The first electron affinity of uranium is 30 kJ/mol.